{"compound": "Au2 In1 Sr1", "space_group": "#194", "method": "r2SCAN", "shear modulus of elasticity [GPa]": 21.6, "Young's modulus [GPa]": 56.3, "Poisson's ratio ν": 0.30, "crystallographic density Dx [g cm⁻³]": 9.99, "inverse volume compressibility [GPa]": 37.4, "universal anisotropy index A^U": 1.5}
{"compound": "triclinic Mn4Al11", "system": "single tin impurity atom", "method": "r2SCAN", "remark": "it replaces Al", "E_sol at the solubility limit [eV]": 0.99, "change in volume on solute incorporation [Å³ per solute atom]": 7.7}
{"compound": "GeP", "space_group": "R3m", "method": "HSE06 with spin-orbit coupling where it matters, averaged at 300 K, over all directions", "⟨mh*⟩ (HSE06) [m0]": 0.33}
{"compound": "Ag1 Au1 F4", "space_group": "#15", "method": "r²SCAN+rVV10", "electron effective mass along a direction 15° from [101] [m0]": 6.4, "b-axis electron effective mass [m0]": 20, "electron effective mass along a direction 21° from [10−1] [m0]": 34}
{"compound": "Bi2 Ca1 O6 Sn1", "space_group": "#146", "system": "holes in the valence band", "method": "r²SCAN+SOC", "remark": "The holes are so heavy that they may hop rather than move in bands, which the calculation assumes", "Seebeck coefficient S at T = 900 K and doping concentration 1e+18 cm⁻³ [uV/K]": 862, "Seebeck coefficient S at T = 900 K and doping concentration 1e+19 cm⁻³ [uV/K]": 664, "Seebeck coefficient S at T = 900 K and doping concentration 1e+20 cm⁻³ [uV/K]": 465, "Seebeck coefficient S at T = 900 K and doping concentration 1e+21 cm⁻³ [uV/K]": 268}
{"compound": "zeolite SSZ-24 (SiO2)", "method": "r2SCAN", "energy spacing of the two uppermost valence bands [eV]": 0.00}
{"compound": "Cu3 La1 O4", "space_group": "#223", "method": "r2SCAN", "⟨σ_abs⟩/V over the 400–700 nm band for a small sphere in H₂O [μm² per μm³]": 9.0}
{"compound": "Al2 Fe1 Hf3 Zr3", "space_group": "#189", "method": "r2SCAN", "crystallographic density Dx [g cm⁻³]": 8.50}
{"compound": "Ag1 Sb2 Te4", "space_group": "#166", "method": "r²SCAN+rVV10", "compression modulus [GPa]": 37}
{"compound": "O1 Zr3", "space_group": "#182", "system": "(10-10) facet, terminated by Zr2O over 2 Zr", "method": "r2SCAN", "directionally averaged tensile surface stress [N/m]": 1.1}
{"compound": "Cu7 Si2 Zn1", "space_group": "#139", "method": "r2SCAN", "Cu 3d PDOS at EF (states/eV/Cu atom)": 0.091, "Zn 3d PDOS at EF (states/eV/Zn atom)": 0.004, "Si 3p PDOS at EF (states/eV/Si atom)": 0.41}
{"compound": "Mo1 Nb1 Si4", "space_group": "#123", "method": "r2SCAN", "minimum over directions of the r2SCAN phonon-limited resistivity ρ at 300 K [μΩ·cm]": 14.07, "maximum-to-minimum directional resistivity ratio from the r²SCAN functional": 3.16, "phonon-limited electrical resistivity at 77 K from the Ziman formula [μΩ·cm]": 1.44, "temperature coefficient of the phonon-limited resistivity at 300 K in r2SCAN [% per K]": 0.414, "Drude relaxation time at 300 K (r2SCAN) [fs]": 19.6, "Drude plasma frequency calculated with r2SCAN [eV]": 3.70}
{"compound": "Al3 Ge1 Sr4", "space_group": "#25", "method": "r2SCAN", "Vzz(Ge) [×10²¹ V/m²]": 3.10, "germanium electric field gradient (EFG) asymmetry parameter": 0.80, "absolute value of the nuclear quadrupole coupling constant of germanium [MHz]": 14.7, "highest NQR transition frequency for Ge [MHz]": 2.32}
{"compound": "Cu1 K1 S3 Zr1", "space_group": "#63", "method": "r2SCAN", "one-dimensional rms displacement of K atoms at 0 K [Å]": 0.066, "one-dimensional rms displacement of Cu atoms at 0 K [Å]": 0.050, "one-dimensional rms displacement of Zr atoms at 0 K [Å]": 0.041, "one-dimensional rms displacement of S atoms at 0 K [Å]": 0.050}
{"compound": "O8 P2 Sr1 Th1", "space_group": "#5", "method": "r2SCAN", "number of 6d electrons per thorium atom in filled states": 1.3, "Th 6d-band center vs. VBM (occupied states) [eV]": -3.77, "number of 5f electrons per thorium atom in filled states": 0.6, "Th 5f-band center vs. VBM (occupied states) [eV]": -2.35, "number of 3p electrons per phosphorus atom in filled states": 1.0, "P 3p-band center vs. VBM (occupied states) [eV]": -4.75}
{"compound": "N8 Ti7 V1", "space_group": "#225", "system": "single strontium impurity atom", "method": "r2SCAN", "remark": "it replaces V", "E_sol at the solubility limit [eV]": 3.86, "change in volume on solute incorporation [Å³ per solute atom]": 13.6}
{"compound": "amorphous La2Hf2O7", "system": "interstitial Cu, mean over sites", "method": "HSE06", "remark": "this method missed its lab check; a learned potential made the glass", "vertical defect level above Ev, charge state 0 to +1 [eV]": 3.02, "energy separation from the vertical 0 → +1 level up to the conduction band edge [eV]": 2.31, "vertical defect level above Ev, charge state 0 to -1 [eV]": 5.01, "energy separation from the vertical 0 → -1 level up to the conduction band edge [eV]": 0.33, "vertical defect level above Ev, charge state -1 to 0 [eV]": 2.44, "energy separation from the vertical -1 → 0 level up to the conduction band edge [eV]": 2.89}
{"compound": "Cl12 La7 Mn1", "space_group": "#148", "method": "r²SCAN+rVV10 shifted to the HSE06 gap", "static refractive index n(0)": 2.99, "ε∞": 8.95, "refractive index at a wavelength of 589 nm": 2.25, "long-wavelength birefringence": 1.305, "birefringence at a wavelength of 589 nm": 0.361, "direct optical absorption onset E_onset at 1 μm⁻¹ [eV]": 0.53}
{"compound": "CuCdCl4·4H2O", "space_group": "#2", "method": "r²SCAN+rVV10", "energy above the convex hull [meV/atom]": 0.0, "cohesive energy Ec [eV atom⁻¹]": 3.36, "crystallographic density Dx [g cm⁻³]": 2.93}
{"compound": "non-crystalline La–O (40 at.% La and 60 at.% O)", "system": "interstitial platinum (Pt(i))", "method": "HSE06", "remark": "this method missed its lab check; a learned potential made the glass", "1σ site-to-site variation in the vertical trap level above EV, charge state change +4 to +3 [eV]": 1.20, "1σ site-to-site variation in the vertical trap level above EV, charge state change +3 to +2 [eV]": 0.35, "1σ site-to-site variation in the vertical trap level above EV, charge state change +1 to +2 [eV]": 0.08, "1σ site-to-site variation in the vertical trap level above EV, charge state change +1 to 0 [eV]": 0.05, "1σ site-to-site variation in the vertical trap level above EV, charge state change 0 to +1 [eV]": 0.26, "1σ site-to-site variation in the vertical trap level above EV, charge state change -1 to 0 [eV]": 0.11}
{"compound": "CsAgF3", "space_group": "I4/mcm", "system": "at 300 K", "method": "r2SCAN", "lattice thermal conductivity κL in the a direction [W/m·K]": 1.2, "κL,b [W/m·K]": 1.2, "lattice thermal conductivity along the c axis [W/m·K]": 2.5}
{"compound": "Rb4MgP2", "space_group": "R-3m", "system": "on the lattice of Rb4CdP2", "method": "PBEsol", "lowest zone-center optical phonon frequency (negative if imaginary) [cm⁻¹]": 37.87}
{"compound": "Cs1 F6 K1 Pb1", "space_group": "#156", "system": "-1% biaxial strain in the (0001) plane", "method": "SevenNet-0 (machine-learned potential)", "atomic volume [Å3/atom]": 19.7}
{"compound": "B3 Ir4 Zn1", "space_group": "#47", "method": "r2SCAN", "bare Drude plasma energy [eV]": 5.42, "minimum unscreened plasma energy over polarizations [eV]": 3.79, "solar-weighted absorptance of an optically thick sample [%]": 47, "daylight transmittance of a 10 nm film [%]": 32, "hyperbolic bandwidth [eV]": 0.00, "interband ε2 averaged over 800–2500 nm": 19}
{"compound": "scheelite LuVO4", "method": "HSE06", "calculated direct band gap [eV]": 4.18, "experiment": "LuVO4 (I41/amd): band gap 3.76 eV (optical absorption)"}
{"compound": "Au1 O1 S1 Y1", "space_group": "#17", "method": "r2SCAN", "energy above the convex hull [meV/atom]": 84, "cohesive energy Ec [eV atom⁻¹]": 5.49, "crystallographic density Dx [g cm⁻³]": 6.54, "formation energy with SOC [eV atom⁻¹]": -2.148}
{"compound": "Sr2ScGaS5", "space_group": "Cmc21", "method": "r2SCAN", "single-crystal elastic constant C11 [GPa]": 124, "single-crystal elastic constant C12 [GPa]": 28.1, "single-crystal elastic constant C13 [GPa]": 31.0, "single-crystal elastic constant C22 [GPa]": 73.0, "single-crystal elastic constant C23 [GPa]": 41.1, "single-crystal elastic constant C33 [GPa]": 74.3}
{"compound": "Sc2 Se4 Sn1 Te1", "space_group": "#1", "method": "PBEsol", "crystallographic density Dx [g cm⁻³]": 4.453, "mean nearest-neighbor separation [Å]": 2.602, "lattice parameter a [Å]": 5.720, "b [Å]": 7.024, "unit cell dimension c [Å]": 7.114, "average distance from the Sc site to its 3 nearest neighbors [Å]": 2.601}
{"compound": "Bi2 F8 Fe1", "space_group": "#12", "method": "r²SCAN+U+rVV10 shifted to the HSE06 gap", "direct optical absorption onset E_onset at 1 μm⁻¹ [eV]": 4.61, "calculated energy difference ΔE (absorption onset minus band gap) [eV]": 1.26, "direct optical absorption onset E_onset at 10 μm⁻¹ [eV]": 6.20, "α_dir(589 nm) [per μm]": 0.00, "ideal solar conversion efficiency of a 0.5 micron thick PV cell without phonon-assisted absorption [%]": 0.1}
{"compound": "Al3 Ba1 Li1 N4", "space_group": "#87", "method": "HSE06", "calculated direct band gap [eV]": 3.55}
{"compound": "TlCoCl3", "space_group": "P63/mmc", "method": "r²SCAN+U", "atomic volume [Å3/atom]": 24.8}
{"compound": "Cd2 Nb1 O7 Sb1", "space_group": "#91", "method": "r2SCAN", "atomic volume [Å3/atom]": 12.6}